First-principles data

According to HSE06, AgSnTe2 [#59] has a bulk modulus K at the HSE06 level of 53 GPa, a modulus of rigidity from HSE06 of 21 GPa and a Young's modulus E from the HSE06 hybrid functional of 56 GPa. According to HSE06, LiScSe2 [Fd-3m] has a bulk modulus K at the HSE06 level of 51 GPa, a modulus of rigidity from HSE06 of 34 GPa and a Young's modulus E from the HSE06 hybrid functional of 84 GPa. According to HSE06+D3, Zn5TeSe4 [I-4m2] has a bulk modulus K at the HSE06 level of 66 GPa, a modulus of rigidity from HSE06 of 28 GPa, a Young's modulus E from the HSE06 hybrid functional of 74 GPa, an average sound velocity of 2.541 km/s and a minimum single-crystal shear modulus G_min of 17.3 GPa. In the lab, AgGaTe2 (I-42d) shows a bulk modulus of 41.2 GPa (by x-ray diffraction under pressure, on a powder). At the HSE06 level, chalcopyrite AgGaTe2 shows a bulk modulus K at the HSE06 level of 45 GPa, a modulus of rigidity from HSE06 of 18 GPa and a Young's modulus E from the HSE06 hybrid functional of 49 GPa. Experimentally, GeO2 (P42/mnm) has a bulk modulus of 265 GPa (rutile type, K' fixed at 4, high-pressure X-ray diffraction), a shear modulus of 150 GPa (tetragonal) and a Young's modulus of 378 GPa (tetragonal, isotropic average). According to HSE06, rutile GeO2 [P42/mnm] has a bulk modulus K at the HSE06 level of 253 GPa, a modulus of rigidity from HSE06 of 151 GPa and a Young's modulus E from the HSE06 hybrid functional of 377 GPa.